Simulation summary

At the PBEsol level, the cesium silver sulfide CsAgS (P6₃/mmc, No. 194) shows a formation energy of -0.67 eV per atom.

According to r2SCAN, the barium lanthanum tungsten oxide BaLa₂WO₇ (P2₁/c, No. 14) has a formation energy of -3.28 eV per atom.

At the optB86b-vdW level, marcasite-type RuSb₂ (Pnnm, No. 58) shows a longitudinal speed of sound of 5.09 km/s, a transverse speed of sound of 3.01 km/s and a Debye temperature of 353 K. In the lab, it shows a Debye temperature of 359 K (single crystal, calorimetric, specific heat).

According to r2SCAN, the strontium tin oxide SrSn₂O₅ (Pbam, No. 55) has a net magnetic moment of 0.00 μB per atom.

At the r²SCAN + spin-orbit coupling level, holes in the valence band of F2 Mo1 O2 (Cmcm, No. 63) shows a Seebeck coefficient at 900 K (doping 1e+18 per cm³) of 761 μV/K, a Seebeck coefficient at 900 K (doping 1e+19 per cm³) of 563 μV/K, a Seebeck coefficient at 900 K (doping 1e+20 per cm³) of 364 μV/K and a Seebeck coefficient at 900 K (doping 1e+21 per cm³) of 167 μV/K.

According to PBEsol+DMFT, the (100) surface plane of erbium manganese germanide ErMn₂Ge₂ (I4/mmm, No. 139) (slab thickness = 5.8 Å) has a largest lasting moment of a d shell in the paramagnet of 2.951 μB and a largest instantaneous moment of a d shell of 3.232 μB.

At the r2SCAN level, the chromium iridium carbide Cr₂IrC (P6₃/mmc, No. 194) shows a volume of 11.1 Å³ per atom.

At the r2SCAN level, Rb2BeGeO4 (Fddd) shows an energy above hull of 74 meV/atom, a cohesive energy of 4.66 eV/atom and a density of 3.88 g/cm³.

At the r2SCAN level, ordered Hf₀.₅Ti₀.₅Ag (P2₁/m, No. 11) (4/4 superlattice) shows a formation energy of -0.07 eV per atom.

At the HSE06 level, the potassium zinc nitride KZnN (P6₃/mmc, No. 194) shows a theoretical band gap of 0.78 eV.

At the r2SCAN level, the (100) surface plane of silver copper vanadium oxide AgCuVO₄ (Pnma, No. 62) shows a surface energy of 0.61 J/m².

According to r2SCAN, Al3 As2 Ga1 Sb2 (P3m1, No. 156) (remark: without LO-TO splitting) has a highest zone-center phonon frequency of 369 cm⁻¹.

According to r2SCAN, BiCuO3 (P21/c) has an electron density of states mass of 3.2 m_e, an effective density of conduction states at 300 K of 1.4e+20 per cm³, a distance to the next conduction band of 0.00 eV, a hole mass of 1.6 m_e, a hole density of states mass of 1.8 m_e and an effective density of valence states at 300 K of 6.2e+19 per cm³.

At the r²SCAN+rVV10 level, B1 F13 Sn5 (P2₁/c, No. 14) shows a hole density of states mass of 13 m_e, an effective density of valence states at 300 K of 1.2e+21 per cm³ and a distance to the next valence band of 0.00 eV.

According to r2SCAN, Al on the Ga site (5-fold site) in barium zinc gallium germanide Ba₂Zn₄Ga₃Ge (C222, No. 21) (1 out of 9) has a lattice constant a of 6.325 Å, a lattice constant b of 6.339 Å, a lattice constant c of 10.96 Å, a mean distance from the doped site to its 5 nearest neighbours of 2.662 Å and a change in volume per atom of 0.324 %.

According to r2SCAN, the lanthanum scandium platinum germanide La₂ScPt₃Ge₄ (P4̄m2, No. 115) has an electrons per atom (filled shells, Pt 5d) of 8.9, a band centre from the Fermi level (filled shells, Pt 5d) of -3.78 eV, an electrons per atom (filled shells, Ge 4s) of 1.4, a band centre from the Fermi level (filled shells, Ge 4s) of -8.81 eV, an electrons per atom (filled shells, Ge 4p) of 2.9 and a band centre from the Fermi level (filled shells, Ge 4p) of -3.17 eV.

At the r²SCAN+rVV10 level, a (101)-oriented ordered InSb₀.₅As₀.₅ surface (I4̄2d, No. 122) shows a surface energy of 0.75 J/m².

At the r²SCAN+rVV10 level, I4 K1 P3 (P2₁/c, No. 14) shows a bulk modulus of 9 GPa.

According to r2SCAN, the calcium yttrium zirconium arsenide CaY₂ZrAs₄ (P2/m, No. 10) has a states at the Fermi level per eV per atom of its element (Ca 3d) of 0.047, a states at the Fermi level per eV per atom of its element (Y 4d) of 0.11, a states at the Fermi level per eV per atom of its element (Zr 4d) of 0.23, a states at the Fermi level per eV per atom of its element (As 4s) of 0.001 and a states at the Fermi level per eV per atom of its element (As 4p) of 0.11.

At the r²SCAN+rVV10 level, the magnesium manganese selenide Mg₄MnSe₅ (I4̄, No. 82) shows an energy above hull of 31 meV/atom, a cohesive energy of 3.76 eV/atom and a density of 3.52 g/cm³.

According to r2SCAN, CaPtZnGa₂ intermetallic (Imm2, No. 44) has a unscreened plasma energy of free electrons of 6.05 eV, a least unscreened plasma energy over polarisations of 5.75 eV, a lowest plasmon of 12.96 eV, a plasmonic quality −ε1/ε2 at 633 nm of 0.59, a sunlight absorbed by an opaque piece of 31 % and a daylight through a 10 nm film of 25 %.

At the r2SCAN level, the lithium zinc silicide Li₂ZnSi (P6₃/mmc, No. 194) (remark: metallic, and in good metals electrons carry most of the heat) shows a bulk over shear modulus of 1.07, a longitudinal sound speed of 6.23 km/s, a transverse sound speed of 4.02 km/s, a mean sound speed of 4.41 km/s, a Debye temperature of 525 K and a minimum lattice thermal conductivity of 1.3 W/(m K).

According to r²SCAN+rVV10, CmH₂Cl (P3̄m1, No. 164) has an electron mass (in the ab plane) of 3.4 m_e and an electron mass (along c) of 27 m_e.

According to r²SCAN + spin-orbit coupling, conduction-band electrons in zinc tin fluoride Zn₂SnF₆ (P3̄1m, No. 162) has a Seebeck coefficient at 600 K (doping 1e+18 per cm³) of -510 μV/K, a Seebeck coefficient at 600 K (doping 1e+19 per cm³) of -314 μV/K and a Seebeck coefficient at 600 K (doping 1e+20 per cm³) of -137 μV/K.

According to r2SCAN, As3 Ca2 Fe2 P1 (Pm, No. 6) has a bulk modulus of 63 GPa.

At the r²SCAN+U level, the rubidium indium neptunium chloride Rb₂InNpCl₆ (P2₁/c, No. 14) shows a mean Bader basin volume (Rb) of 29.7 Å³, a mean Bader basin volume (In) of 31.5 Å³, a mean Bader basin volume (Np) of 21.1 Å³ and a mean Bader basin volume (Cl) of 37.4 Å³.

At the r2SCAN level, the (01-12) surface of Ti7MoN8 (R3m) shows a surface energy of 1.41 J/m².

According to r2SCAN, the radium manganese sulfide RaMnS₃ (P6₃/mmc, No. 194) has a hole mass (in the ab plane) of 0.78 m_e and a hole mass (along c) of 1.2 m_e.

According to DD-r²SCANH with spin-orbit coupling, ordered HfSe₁.₅S₁.₅ (Pm, No. 6) has an excess of the least direct gap over the band gap by DD-r2SCANH of 0.12 eV.

According to r²SCAN + spin-orbit coupling, the calcium gold scandium selenide CaAuScSe₃ (P2₁/m, No. 11) (remark: The undoped crystal's own electrons and holes change the coefficient by 10 μV/K or more up to 10¹⁹ per cm³ at 300 K, up to 10²⁰ at 600 K and up to 10²⁰ at 900 K, and the second set's often at heavier doping and lower temperature too. Those values hang on the gap, and on giving electrons and holes the same relaxation time. r2SCAN usually makes a gap too narrow. HSE06 gives these bands a gap of 0.18 eV) has a undoped Seebeck coefficient (third, 300 K) of -44 μV/K, a undoped Seebeck coefficient (third, 600 K) of -39 μV/K and a undoped Seebeck coefficient (third, 900 K) of -47 μV/K.

At the r²SCAN+rVV10 level, the manganese tantalum selenide MnTa₂Se₅ (Cmcm, No. 63) shows a formation energy of -0.82 eV per atom.

According to r²SCAN+rVV10, the lithium indium zirconium bromide LiInZrBr₆ (P3̄1c, No. 163) has a mean Bader basin volume (Li) of 3.8 Å³, a mean Bader basin volume (In) of 30.0 Å³, a mean Bader basin volume (Zr) of 12.8 Å³ and a mean Bader basin volume (Br) of 38.8 Å³.